DFT results

Experiment gives unstrained CdTe (F-43m) a volume of 34.01 Å³/atom (diffraction).
Task: estimate the PBE+D4 result for CdTe (ε_[110] = +1.6%, uniaxial).
Answer: volume per atom 34.7 Å3/atom

Q: What does GGA-PBEsol give for LaRh3Al2 (space group P6/mmm)?
A: The heat of formation is -0.86 eV/atom.

Q: What does r2SCAN+rVV10 give for ordered BaMg1.5Cd0.5 (space group R-3m)?
A: The magnetization M is 0.00 Bohr magnetons per atom.

Q: What does PBE+D3(BJ) give for Li4PbN2 (space group I4_1/amd) (remark: doubtful: the gap is so narrow that the bands may be inverted)?
A: The directional harmonic mean hole mass ⟨1/m_h*⟩⁻¹ is 0.800 m0.